Calculated properties

| Compound | Space group | System | Functional | Remark | Result | experiment |
|---|---|---|---|---|---|---|
| Ag$_2$OsCl$_6$ | R-3 | - | r²SCAN+rVV10 | - | electron effective mass 2.50 mₑ | - |
| MgMnCu$_4$Al$_2$ | I4$_1$/amd | - | r2SCAN | - | Mn quadrupolar coupling constant C$_Q$ (absolute value) 3.40 MHz; highest Mn NQR frequency 0.927 MHz; EFG tensor eigenvalue V$_{zz}$ for Cu -1.49 ×10²¹ V/m²; η$_Q$(Cu) 0.59; Cu quadrupolar coupling constant C$_Q$ (absolute value) 7.94 MHz; highest Cu NQR frequency 4.19 MHz | - |
| CsNdO$_2$ | R-3m | 8 GPa | vdW-DF2 | doubtful: the cell isn't fully relaxed | lowest optical-branch frequency at the BZ center (negative for an imaginary mode) 59.79 cm⁻¹ | - |
| Ba7Nb4MoO20 | P3m1 | - | r²SCAN shifted to the HSE06 gap | - | long-wavelength refractive index 2.03; ε$_∞$ 4.14; refractive index at a wavelength of 589 nm 2.08; birefringence Δn at long wavelengths 0.046; Δn at 589 nm 0.050; Abbe number V$_d$ 32 | - |
| CuAu(101) on a baddeleyite-structured HfO$_2$(111) substrate | - | - | r²SCAN+rVV10 | - | interface spacing 1.89 Å | - |
| Ag$_2$HgGeTe$_3$S | Cm | (110)-oriented surface, outermost layer a half layer of Te, subsurface Hg and, on the other side, outermost layer a half layer of Te, subsurface Ag | r²SCAN+rVV10 | - | average surface energy 0.47 J m-2; mean tensile surface stress averaged over in-plane directions 0.1 N/m | - |
| CrFe$_8$Ge$_3$ | C2 | distant pair | PBEsol | - | mean density of states in a window of roughly ±0.4 eV centred on E$_F$ 0.972 states/eV per atom; spin polarization near the Fermi level -8.18 %; total spin magnetic moment of the cell 32.54 Bohr magnetons; largest single-site spin moment (m$_{max}$) 2.134 Bohr magnetons | - |
| Zr$_6$PdIn | Pm-3 | - | HSE12 | - | lowest optical-branch frequency at the BZ center (negative for an imaginary mode) 92.83 cm⁻¹ | - |
| VPd$_9$Ag$_2$ | P4/mmm | - | r2SCAN | - | formation energy -0.12 eV per atom | - |
| ZnGaAlF$_6$ | P312 | - | r2SCAN | - | mean force-constant self-term for Zn 185 N/m; mean force-constant self-term for Ga 24 N/m; mean force-constant self-term for Al 379 N/m; mean force-constant self-term for F 129 N/m | - |
| FeTa$_2$Se$_6$ | C2/m | - | r²SCAN+rVV10 | - | mean Fe Bader volume 13.4 Å^3; mean Ta Bader volume 13.2 Å^3; mean Se Bader volume 26.4 Å^3 | - |
| zinc blende ZnS | F-43m | - | WC | - | volume 19.2 Å³ per atom | volume 20.51 Å³/atom (diffraction) |
| amorphous Hf42Zr30Ti28 oxide | - | - | r2SCAN | a learned potential made the glass | ε$_s$ 24.927 | - |
| FePt(101) on GaF$_3$(01-12) | - | - | r²SCAN+rVV10 | this method failed a lab check: work of separation | W$_{sep}$ 1.09 J m-2 | - |
| Rb$_3$K$_4$NaBr$_8$ | R-3m | - | r²SCAN+rVV10 | - | EFG tensor eigenvalue V$_{zz}$ for Rb 1.19 ×10²¹ V/m²; η$_Q$(Rb) 0.50; Rb quadrupolar coupling constant C$_Q$ (absolute value) 3.83 MHz; highest Rb NQR frequency 2.00 MHz; EFG tensor eigenvalue V$_{zz}$ for Na -0.091 ×10²¹ V/m²; η$_Q$(Na) 0.00 | - |
| ZnO(0001) contacted by RhO$_2$ | - | - | r²SCAN with HSE06 band edges | this method failed its lab check | Φ$_{Bn}$ 1.55 eV; Φ$_{Bp}$ 0.95 eV | - |
| Ni$_2$MnS$_6$ | C2/m | - | r²SCAN+rVV10 | - | elastic shear modulus 23.3 GPa; elastic modulus (E) 59.1 GPa; Poisson ratio (ν) 0.27; calculated density 3.82 g/cm^3; bulk modulus B 29.0 GPa; elastic anisotropy index Aᵁ 8.3 | - |
| LiCdCl$_3$ | P2$_1$/m | - | r²SCAN+rVV10 | - | splitting of the top two valence bands 0.00 eV | - |
| Ti2Al3Ir3 | R-3m | - | PBEsol | - | volume 14.6 Å³ per atom | - |
| CrNi$_5$ | Cmmm | - | HSE06 | - | mean density of states in a window of roughly ±0.2 eV centred on E$_F$ 0.319 states/eV per atom; spin polarization near the Fermi level -37.37 %; largest single-site spin moment (m$_{max}$) 3.309 Bohr magnetons | - |
| C10H9BrCuNS | P-1 | - | r²SCAN+rVV10 | - | m$_e$* (15° from [100]) 5.2 mₑ; electron effective mass at 9° from [111] 13 mₑ; electron effective mass at 23° from [11−1] 19 mₑ | - |
| Pt$_2$NiAl | P4/mmm | - | r2SCAN | - | width of the energy range where the principal components of Re ε differ in sign 0.00 eV; interband ε$_2$ averaged over 800–2500 nm 34 | - |
| ferrous aluminate spinel | - | - | vdW-DF2 | - | a-axis lattice constant 8.313 Å | a = 8.136 Å (spinel) |
| disilicon dinitride oxide | Cmc2$_1$ | missing Si atom (v$_\text{Si}$) | HSE06 | v_Si can rearrange into a lower defect | metastable (0/-) thermodynamic transition level above the valence band edge 2.88 eV; metastable (0/-) thermodynamic transition level below the conduction band edge 3.73 eV | - |
| ZrCu | Pnma | - | r2SCAN | - | interband imaginary permittivity ε″ at 3 eV 12; interband imaginary permittivity ε″ at 5 eV 6.8 | - |
| HgCdS$_2$ | R3m | (11-20)-oriented surface, outermost layer HgCdS$_2$, subsurface HgCdS$_2$, from the bulk band edges | r²SCAN+rVV10 | - | E$_{vac}$ − E$_{VBM}$ 5.93 eV | - |
| Mn$_4$Rh$_5$Zn | P4/mmm | - | r2SCAN | - | ρ × λ (worst axis) 97.1 ×10⁻¹⁶ Ω m² | - |
| SrBi$_6$O$_4$(PO$_4$)$_4$ | P-1 | O interstitial (O$_\text{i}$) | r²SCAN with HSE06 band edges | - | number of unpaired electrons (q = +4) 0.00; number of unpaired electrons (q = +3) 1; number of unpaired electrons (q = +2) 0.00; number of unpaired electrons (q = +1) 1; number of unpaired electrons (q = 0) 0.00; number of unpaired electrons (q = -2) 0.00 | - |
| CsBH4 | F-43m | - | r2SCAN | - | volume 16.5 Å³ per atom | - |
| ZrTaCo$_2$ | P2$_1$/m | - | PBEsol | - | elastic shear modulus 44 GPa; elastic modulus (E) 123 GPa | - |
| CuMnNp$_2$O$_8$ | P-1 | - | r²SCAN+U | - | formation energy -2.42 eV per atom | - |
| Zn$_2$Mn$_3$O$_8$ | P6$_3$mc | - | r²SCAN+U | - | average phonon frequency of the Zn atoms 186 cm⁻¹; average phonon frequency of the Mn atoms 343 cm⁻¹; average phonon frequency of the O atoms 484 cm⁻¹ | - |